DFT results

With r2SCAN meta-GGA, we obtain for the C1 Ge3(112̄0) surface [P3m1] (7.1 Å thick) a surface ionization potential (IP) of 4.51 eV.
Calculations on a sheet of Sn4Se4TeS3 (on the lattice of Zr4Se4TeS3) with GGA-PBEsol yield an ionization potential (IP) of 5.78 eV.
With GGA-PBE, we obtain for a neutral Se-site vacancy (V_Se) (site 3 of 3) in a sheet of S1 Se1 W1 (supercell size: 27 atoms) (remark: doubtful) an ionization potential (IP) of 5.53 eV.
With r2SCAN+D3(BJ), we obtain for a two-dimensional crystal of In4 S1 Se3 [Cm] (number of layers: 1) (remark: doubtful) a surface ionization potential (IP) of 6.29 eV.
Calculations on a two-dimensional crystal of Se2 Ti1 (bilayer, one layer rotated by 180°, Se directly above Se) with GGA-PBE yield an ionization potential (IP) of 5.95 eV.
Calculations on a two-dimensional crystal of Mo1 S4 W1 (in-plane ε_xx = ε_yy = +1.5%) with revPBE yield an ionization potential (IP) of 5.69 eV.
With r2SCAN meta-GGA, we obtain for the P4 Sr3(010) surface [Fdd2] (8.6 Å thick) a surface ionization potential (IP) of 3.24 eV.
With GGA-PBE, we obtain for a sheet of SnGeSe2 [Pmc21] (3 layers) (remark: doubtful) a surface ionization potential (IP) of 4.83 eV.
Calculations on the zinc blende SnGe(110) surface (8.7 Å slab, dangling bonds saturated with H) with GGA-PBEsol yield a surface ionization potential (IP) of 4.47 eV.
With HSE06 hybrid DFT, we obtain for the B1 In1 N1 P1(112̄0) surface [R3m] (6.8 Å thick) a surface ionization potential (IP) of 5.33 eV.
Calculations on the (11-20) surface of hexagonal La2O3 [P-3m1] (7.8 Å film) with GGA-PBEsol yield a surface ionization potential (IP) of 4.00 eV.
Calculations on a two-dimensional crystal of Bi1 Sb1 Sn1 Te4 (uniaxially strained in-plane by +3%, normal to a shortest lattice vector) with GGA-PBE yield an ionization potential (IP) of 5.10 eV.
Calculations on a two-dimensional crystal of Pb1 S2 Se2 Sn3 (in-plane ε_xx = ε_yy = +1.5%) with GGA-PBEsol (remark: doubtful) yield an ionization potential (IP) of 4.35 eV.
With RPBE, we obtain for the rock salt PbTe(001) surface (13.1 Å thick) a surface ionization potential (IP) of 4.54 eV. In experiments on PbTe (Fm-3m), the surface ionisation energy is 4.9 eV (photoemission threshold).
With HSE06 hybrid DFT, we obtain for the Cd1 Hg2 S3(112̄0) surface [P3m1] (8.5 Å thick) a surface ionization potential (IP) of 6.32 eV.
With r2SCAN meta-GGA, we obtain for the (10-10) surface of wurtzite InP [P63mc] (3.6 Å film) a surface ionization potential (IP) of 5.49 eV. Measurements on InP (F-43m) find a surface ionisation energy of 5.75 eV.
With HSE06@PBE, we obtain for the C3 Cd2 Mg1 N6(010) surface [C2/m] (5.2 Å thick) a surface ionization potential (IP) of 5.83 eV.
With HSEsol, we obtain for the Al2 P1 Sb1(112̄0) surface [P3m1] (4.1 Å thick) a surface ionization potential (IP) of 5.99 eV.
With RPBE+D3, we obtain for the Ga1 In1 N1 Sb1(112̄0) surface [P3m1] (3.9 Å thick) a surface ionization potential (IP) of 4.81 eV.
Calculations on the Al2 C1 S1(112̄0) surface [R3m] (3.5 Å thick) with r2SCAN+D3(BJ) yield a surface ionization potential (IP) of 5.02 eV.
Calculations on the (100) surface of Cd3SeTe2 [Imm2] (9.0 Å film) with HSE06@PBE yield a surface ionization potential (IP) of 5.85 eV.
With PBE+D3, we obtain for the alpha-PbO2-type GeO₂(100) surface (4.4 Å thick) a surface ionization potential (IP) of 7.99 eV.
Calculations on the (111) surface of diamond cubic Si [Fd-3m] (18.9 Å film, hydrogen-capped) with HSE06@PBE yield a surface ionization potential (IP) of 5.05 eV.
With PBE+D3(BJ), we obtain for the Br1 Ca2 Cl3(112̄0) surface [P6̄m2] (7.1 Å thick) a surface ionization potential (IP) of 6.14 eV.
Calculations on a two-dimensional crystal of S2 Ti1 with GGA-PBE yield an ionization potential (IP) of 5.77 eV.
Calculations on the (11-20) surface of SiGe [P3m1] (3.9 Å film, hydrogen-capped) with GGA-PBE yield a surface ionization potential (IP) of 4.75 eV.
Calculations on the F8 Rh1 Sb1(001) surface [P1̄] with r2SCAN+rVV10 yield a surface ionization potential (IP) of 9.04 eV.
With rev-vdW-DF2, we obtain for a two-dimensional crystal of alpha-SnSe [Pnma] (4-layer slab) a surface ionization potential (IP) of 4.54 eV. Measurements on SnSe (orthorhombic (GeS-type, Pnma)) find a surface ionisation energy of 4.92 eV ((100) face, XPS secondary cut-off).
With HSE06 hybrid DFT, we obtain for the B1 BaTe(110) surface (4.9 Å thick) a surface ionization potential (IP) of 4.90 eV. In experiments on BaTe (cubic, Fm-3m), the surface ionisation energy is 4.8 eV (298 K, photoelectric threshold).
Calculations on a (101̄0)-oriented film of In1 N1 (≈12-Å-thick layer) with DFT-LDA yield an ionization potential (IP) of 5.53 eV.
Calculations on the Ge1 Rh1 Te1(001) surface [Pbca] with r2SCAN+rVV10 yield a surface ionization potential (IP) of 5.32 eV.
Calculations on the Li1 Nb1 O3(001) surface [C2/c] (19.6 Å thick) with r2SCAN meta-GGA yield a surface ionization potential (IP) of 6.47 eV.